DFT results

[DFT-HSE06] γ-boron: theoretical band gap Eg = 2.2 eV; vs measured: band gap 2.1 eV (near-infrared and optical absorption edge)